DFT results

Ca₂SnSbI₅ in P3m1 | r2SCAN+rVV10 | magnetic moment: 0.0 μ_B/atom
cubic TlMnCl3 in Pm-3m | PBE+U | mass density: 4.57 g cm⁻³ [measured: TlMnCl3 (phase not stated): density 4.856 g/cm³ (298 K, from lattice constants)]
beta-MoTe₂, two-dimensional structure, 2L | PBE+D3(BJ) | energy of cleavage: 0.6 J m⁻²
Li₂Cd₂In in R3̄m | r2SCAN, from the optical spectrum | free-carrier plasma energy: 7.20 eV
D03 YMg₃ | PBEsol | magnetic moment: 0.0 μ_B/atom
ordered Sc₀.₅In₀.₅N in P4/mmm, applied [001]–[110] shear of +3.6% | r2SCAN | mean NN distance: 2.290 Å | min. In–1NN distance: 2.290 Å | distance from indium to the furthest atom in its first coordination sphere: 2.312 Å
SnPO3F in Cc | PBEsol | highest longitudinal piezoelectric stress constant: 0.59 C m⁻² | hydrostatic piezoelectric coefficient dh: 43.9 pC/N | maximum thickness-extensional electromechanical coupling k_t²: 32.2 %
NiTh2N3 in Immm | r2SCAN (remark: the magnetic order is undecided) | magnetic moment: 0.0 μ_B/atom
AlAs, uniaxial [110] strain of +1.5% | LDA | strain-induced change in total energy: 1.670 meV atom⁻¹ | stress along the uniaxial loading direction (positive for tension): 1.591 GPa
GaAl₂P₂As in I4̄m2 | PBEsol | cell volume per atom: 21 A^3/atom
Ba₂CrNbO₆ in R3̄m | r2SCAN | magnetic moment: 0.0 μ_B/atom
ordered In₀.₂₅Ga₀.₇₅N in I4̄2m | PBEsol | orientationally averaged effective hole mass (harmonic average): 0.264 m0
GdAgAu in Pnma | r2SCAN | largest site-resolved magnetic moment: 7.10 μB | magnetic polarization J: 0.00 T | Fermi-level spin polarization magnitude: 0.0 % | energy of the lowest non-ferromagnetic order relative to the ferromagnetic state: -2 meV per magnetic atom
CdS in P6₃/mmc | PBEsol on HSE06 bands+SOC | one-third of the trace of the electron mobility tensor at 300 K: 456.1 cm²/Vs | basal-plane component of the electron mobility tensor at 300 K: 462.7 cm²/Vs | μn (∥ c, T = 300 K): 443.0 cm²/Vs | orientation-averaged mobility of holes at 300 K: 17.35 cm²/Vs | basal-plane μp at 300 K: 20.08 cm²/Vs | hole mobility μh along [001] at 300 K: 11.90 cm²/Vs [measured: CdS (P63mc): electron mobility 0.035 m²/(V s), electron mobility 265 cm²/(V s) (in the basal plane, 295 K, drift mobility, time of flight), electron mobility 250 cm²/(V s) (295 K), hole mobility 15 cm²/(V s) (in the basal plane, 295 K, drift mobility, time of flight); CdS (hexagonal, P63mc): hole mobility 50 cm²/(V s) (300 K, highest reported); CdS (wurtzite, P63mc): hole mobility 48 cm²/(V s)]
ordered Sn₀.₂₅Si₀.₇₅O₂ in Cmmm | PBEsol | static relative permittivity: 14
PbGeS₂ in P2₁/m | rev-vdW-DF2 | magnetic moment: 0.0 μ_B/atom
CdZn₂Se₂Te in P3m1 | mBJ | effective mass of electrons: 0.18 m0
650 °C-grown InSe + 40% GaSe alloy (anion share 0.89, Cd dopant at 10^16.7 atoms/cm³) | HSE06 defect energies in mass action | log₁₀ of the free-hole density nh in cm⁻³: 16.11 | log10 of the compensating charge density in cm⁻³: 14.69 | common logarithm of the solubility per cubic centimeter: 16.89 | supersaturation Δμ: -0.0574 eV
B₂SeS₂ in Cm | HSE06 | calculated minimum direct band gap: 2.92 eV
Gd₃Y₂Pt₂Sb in I4̄2m | PBE | cell volume per atom: 26 A^3/atom
FeCrO₄ in Cmcm | r2SCAN | largest site-resolved magnetic moment: 3.69 μB | magnetic polarization J: 0.66 T | Fermi-level spin polarization magnitude: 100 % | energy of the lowest non-ferromagnetic order relative to the ferromagnetic state: 68 meV per magnetic atom
RuCuTi₂ in P4/mmm | r2SCAN | bulk modulus B: 180 GPa
K₂VOF₅ in I4mm | r2SCAN | cell volume per atom: 15 A^3/atom
SnGe3Si2N8 in Pm | HSE06@PBE | calculated direct band gap: 3.745 eV
WS₂:Nb (N_Nb = 10^20.6 cm⁻³, T_growth = 1100 °C, anion share = 1) | HSE06 defect energies with mass action | log₁₀ of the free-hole density nh in cm⁻³: 20.60 | supersaturation Δμ: 0.0693 eV
Janus SnSSe in P3m1, two-dimensional structure, 4L | PBE+D3(BJ) | energy of cleavage: 0.4 J m⁻²
HfNbC₂ in P4/nmm, 2/2 superlattice | PBEsol | phonon-limited basal-plane resistivity at 300 K: 40.29 μΩ-cm | ρph(300 K) along c: 27.08 μΩ-cm | electron-phonon coupling constant λ: 0.817 | electronic MFP λe (T = 300 K): 4.103 nm
Fe₄Co₃Ir in Im3̄m | r2SCAN | largest site-resolved magnetic moment: 3.20 μB | magnetic polarization J: 2.27 T | Fermi-level spin polarization magnitude: 35 % | energy of the lowest non-ferromagnetic order relative to the ferromagnetic state: 170 meV per magnetic atom
TlYTe2 in R-3m, temperature: 600, bands: hse06, doping: 20 | Boltzmann transport with scattering in proportion to the density of states (r2SCAN's bands fitted to HSE06's, with spin-orbit coupling) | n-type Seebeck coefficient S (n = 10²⁰ cm⁻³, T = 600 K, scattering rate ∝ DOS): -261 uV/K | p-type Seebeck coefficient S (10²⁰ cm⁻³, 600 K, DOS-proportional scattering): 22 uV/K
alpha-quartz SiO2 in P3121, +2% biaxial strain in the (0001) plane | PBE+D3(BJ) (remark: doubtful) | orientationally averaged effective hole mass (harmonic average): 3.455 m0
Cu₂NiO₄ in Imma, double counting: following, kelvin: 600 | PBEsol+DMFT at 600 K, paramagnetic | paramagnetic DMFT band gap: 0.0 eV | max. long-lived local moment mz (DMFT, PM phase): 0.8 μB | largest equal-time local moment along one axis in DMFT: 1.22 μB
NaAu3Si in R-3m | r2SCAN | formation enthalpy: -0.2 eV/atom